Simulation summary

Compound, Symmetry, Case, Functional, Remark, Average volume per atom [Å³ per atom], experimental value
NaCaBe2(BO3)2F, Cc, -, r²SCAN, -, 10.1, "volume 10.10 Å³/atom (293 K, diffraction)"
Al5NP4, I-4, -, r²SCAN, -, 17.9, -
In6PAs5, C222, -, GFN1-xTB (tight binding), -, 27.8, -
potassium iron(III) pyrophosphate, P21/c, -, r2SCAN+U, -, 13.3, volume 13.10 Å³/atom (diffraction)
Y4CuS3, Cmmm, -, HSE06, -, 21.5, -
Cs2(N3)Br, P4/mbm, -, r2SCAN+rVV10, -, 26.7, -
ordered NiGe0.25Si0.75, P4mm, -, OFR2, -, 11.7, -
NbV4W, F-43m, -, PBEsol, -, 14.3, -
ordered AgBSTe0.5Se0.5, C2, -, MACE-MPA-0 (machine-learned potential), doubtful: it relaxed to a cell whose proportions differ from the given one's by over 8%, 19.0, -
Ge2O, P-3m1, -, HSE06, -, 14.4, -
Rb3Mg2NpSe6, C2/m, -, r2SCAN+rVV10, -, 28.1, -
Li3Ca8Co5Si8O32, P-1, -, r²SCAN, -, 11.9, -
CaAl2ZrO6, P4/mmm, -, PBEsol, -, 9.8, -
Hf3SiO, Cmcm, -, SevenNet-0 (machine-learned potential), -, 16.0, -
AcNb3O9, P212121, -, r²SCAN, -, 12.5, -
AlNb2Mo, Immm, -, r2SCAN-L, -, 16.9, -
Cs2RbMgI5, Immm, -, r2SCAN+rVV10, -, 47.3, -
Tc2MnBe16, R3m, -, r²SCAN, -, 8.6, -
CaMoO3, C2/c, -, r2SCAN+U, -, 12.2, CaMoO3 (Pnma): volume 11.84 Å³/atom (diffraction)
8H-zinc sulfide, -, at 12 GPa, LDA, -, 16.8, "ZnS (8-layer polytype, P63mc) at ambient pressure: volume 19.71 Å³/atom (diffraction)"
Rb3PuO4(OH)2·H2O, P21/c, -, r²SCAN, -, 14.5, -
Mg3Ir3Ga2, Immm, -, r²SCAN, -, 15.0, -
C26H20N2S6, P-1, -, r2SCAN+rVV10, -, 10.7, -
Yb5Si3, P63/mcm, -, r²SCAN, -, 25.2, -